The first electron affinity of lead is 0.36 eV.

The first electron affinity of beryllium is not positive, as its atom forms no stable anion.